{"compound": "Li7Ni2Cl11", "space_group": "C2/m, no. 12", "method": "r2SCAN+U", "calculated E_gap [eV]": 3.0}
{"compound": "YRhTe", "space_group": "F-43m", "method": "r2SCAN+rVV10", "magnetic moment [μB/atom]": 0.0}
{"compound": "TlCl", "space_group": "Fm-3m, no. 225", "measured": "TlCl (CsCl structure, Pm-3m): smallest direct gap 3.41 eV (4.2 K, X6+ to X6-)", "method": "DFT-PBE", "calculated smallest direct gap [eV]": 2.558}
{"compound": "Cu2PbZrS4", "space_group": "Pm, no. 6", "method": "DFT-PBEsol", "calculated E_gap [eV]": 0.3}
{"compound": "AlThSbO6", "space_group": "P312", "method": "DFT-r2SCAN", "V/N [Å^3/atom]": 13}
{"compound": "K2Mg2SbP", "space_group": "Imma, no. 74", "method": "DFT-r2SCAN", "remark": "doubtful: it includes the strain energy of another functional's geometry", "formation enthalpy [eV atom⁻¹]": -0.8}
{"compound": "PtAu2Br6", "space_group": "P-31m, no. 162", "method": "rev-vdW-DF2", "magnetic moment [μB/atom]": 0.0}
{"compound": "ordered TeIBr", "space_group": "I-4, no. 82", "method": "r2SCAN+D4", "calculated lowest direct bandgap [eV]": 1.82}
{"compound": "scheelite-type NaO4I", "measured": "formation enthalpy -429.3 kJ/mol (298.15 K)", "method": "DFT-PBE", "remark": "doubtful: it includes the strain energy of another functional's geometry", "formation enthalpy [eV atom⁻¹]": -0.5}
{"compound": "Ba2MgBr6", "space_group": "P-3m1, no. 164", "method": "BLYP+D3(BJ)", "reciprocal of the direction-averaged inverse hole effective mass [m0]": 3.506}
{"compound": "Cs3NiO2(CO3)", "space_group": "P-1, no. 2", "method": "r2SCAN+U", "formation enthalpy [eV atom⁻¹]": -1.6}
{"compound": "Cu3Pt", "space_group": "Fm-3m, no. 225", "method": "DFT-PBEsol", "V/N [Å^3/atom]": 12}
{"compound": "TiIrSn", "space_group": "F-43m", "method": "DFT-r2SCAN", "V/N [Å^3/atom]": 20}
{"compound": "antifluorite Mg2Ge", "space_group": "Fm-3m", "system": "on the lattice of Mg2Si", "method": "DFT-PBE", "remark": "without LO-TO splitting", "highest optical phonon frequency at Γ [cm-1]": 257}
{"compound": "stishovite (SiO2)", "system": "uniaxial strain ε = -2% along [110]", "measured": "unstrained SiO2 (P42/mnm): highest zone-centre phonon 966.2 cm⁻¹ (Raman)", "method": "DFT-PBEsol", "remark": "without LO-TO splitting", "highest optical phonon frequency at Γ [cm-1]": 953}
{"compound": "RaBaPb2", "space_group": "Amm2, no. 38", "method": "DFT-PBEsol", "logarithmic average phonon frequency ω_log [meV]": 6.2, "electron–phonon coupling constant times mean square phonon energy [meV²]": 13}
{"compound": "ordered Ge0.75Sn0.25", "space_group": "P21/m, no. 11", "system": "+0.8% equibiaxial strain in (001)", "method": "DFT-r2SCAN", "longest center-to-vertex distance in the Sn coordination polyhedron [Å]": 2.729, "lattice strain Δd/d_0 of the (001) planes [%]": -0.415}
{"compound": "RbCoS2", "space_group": "C2/c, no. 15", "method": "r2SCAN+rVV10", "mass density [g cm⁻³]": 3.45, "energy relative to competing phases [meV atom⁻¹]": 21, "E_coh [eV atom⁻¹]": 3.82}
{"compound": "Mo2ZnN", "space_group": "P63/mmc, no. 194", "method": "DFT-PBE", "formation enthalpy [eV atom⁻¹]": -0.1}
{"compound": "PbCl2", "space_group": "Fm-3m, no. 225", "system": "keeping the BaCl2 lattice", "method": "DFT-PBEsol", "reciprocal of the direction-averaged inverse hole effective mass [m0]": 1.748}
{"compound": "ThAuSi", "space_group": "P-6m2", "method": "r2SCAN+rVV10", "hyperbolic bandwidth [eV]": 0.00, "C*_ab": 3, "CIE L*": 73, "a* (redness/greenness)": -2, "colour coordinate b*": 1, "minimum ħω_p over polarizations [eV]": 3.34}
{"compound": "Pb(SCN)2", "space_group": "C2/c, no. 15", "method": "r2SCAN, of the electrons alone, at long wavelengths", "optical index n": 2.229, "birefringence": 0.573}
{"compound": "Ru2Cu", "space_group": "P-3m1, no. 164", "method": "r2SCAN+rVV10", "V/N [Å^3/atom]": 13}
{"compound": "double perovskite Sr2GaTaO6", "space_group": "Fm-3m, no. 225", "measured": "Sr2GaTaO6 (I4/m): volume 12.27 Å³/atom (298 K, diffraction)", "method": "DFT-r2SCAN", "V/N [Å^3/atom]": 12}
{"compound": "MgCuGe", "space_group": "P4/nmm, no. 129", "system": "(001)-oriented surface", "method": "DFT-PBE", "vacuum work function [eV]": 4.0}
{"compound": "LiAl7", "space_group": "Fm-3m, no. 225", "method": "PBEsol with the coupling to phonons", "electronic specific heat coefficient γ [mJ/(mol K²)]": 9.44}
{"compound": "wurtzite InSb", "space_group": "P63mc", "system": "started as wurtzite", "measured": "InSb (F-43m): formation enthalpy -7.44 kcal/mol (298 K)", "method": "PET-OMAD-S (machine-learned potential)", "formation enthalpy [eV atom⁻¹]": -0.1}
{"compound": "B3 AlAs", "system": "uniaxial strain ε = +0.8% along [001]", "measured": "unstrained AlAs (F-43m): thermal conductivity 91 W/(m K) (300 K, handbook value); unstrained AlAs (zincblende, F-43m): thermal conductivity 0.91 W/(cm K) (300 K), thermal conductivity 0.8 W/(cm K)", "method": "DFT-PBEsol", "wavenumber of the lowest-lying optical phonon at the Brillouin zone centre (negative if imaginary) [cm-1]": 351.9, "orientation-averaged phonon thermal conductivity at 300 K [W/m-K]": 73.58, "lattice thermal conductivity κ_⊥ (normal to c) at 300 K [W/m-K]": 73.06, "phonon thermal conductivity along the c-axis at 300 K [W/m-K]": 74.62, "Tr(κ_L)/3 at 300 K with zero isotopic mass variance [W/m-K]": 73.58}
{"compound": "TlTiF6", "space_group": "R-3, no. 148", "method": "DFT-r2SCAN", "magnetic moment [μB/atom]": 0.0}
{"compound": "ordered NbSe0.5S1.5", "space_group": "P-3m1, no. 164", "method": "DFT-r2SCAN", "magnetic moment [μB/atom]": 0.0}
{"compound": "BiSbSe3", "system": "2D form", "method": "PBE+D3(BJ)", "calculated smallest direct gap [eV]": 1.073}
{"compound": "kotulskite (PdTe)", "system": "-0.75% equibiaxial strain in (0001)", "measured": "unstrained PdTe (P63/mmc): volume 21.17 Å³/atom (diffraction)", "method": "DFT-PBEsol", "V/N [Å^3/atom]": 21}